Simulation summary

Compound & Symmetry & Theory & PBEsol vibrational entropy S$_{vib}$ at 298 K [J/(mol K)] & Minimum phonon wavenumber over wave vectors that double the unit cell (DFT-PBEsol, negative when imaginary) [1/cm] & ω$_{max}$(Γ) (PBEsol, no NAC) [1/cm] & PBEsol mean phonon frequency ⟨ω⟩ [1/cm] & Zero-point vibrational energy calculated with PBEsol [meV per atom] & Ratio of upper to lower edge frequency of the lowest phonon band gap (PBEsol, 1 if no gap) & experiment \\
\hline
Gd2NpO6 & Immm & PBEsol, harmonic & 197.1 & 67 & 618 & 307 & 57.2 & 1 & - \\
K$_{4}$ZnP$_{2}$ & R-3m & PBEsol, harmonic & 287.7 & 28 & 413 & 131 & 24.4 & 1.75 & highest zone-centre phonon 415 cm⁻¹ (powder, far-infrared absorption) \\
ThZn$_{4}$ & I4/mmm & PBEsol, harmonic & 195.5 & 13 & 234 & 135 & 25.0 & 1.1 & - \\
Li3PrSb2 & P-3m1 & PBEsol, harmonic & 190.8 & 43 & 389 & 202 & 37.5 & 1.39 & - \\
Rh$_{2}$BeH$_{2}$ & I4/mmm & PBEsol, harmonic & 84.0 & 63 & 1058 & 532 & 98.9 & 1.62 & - \\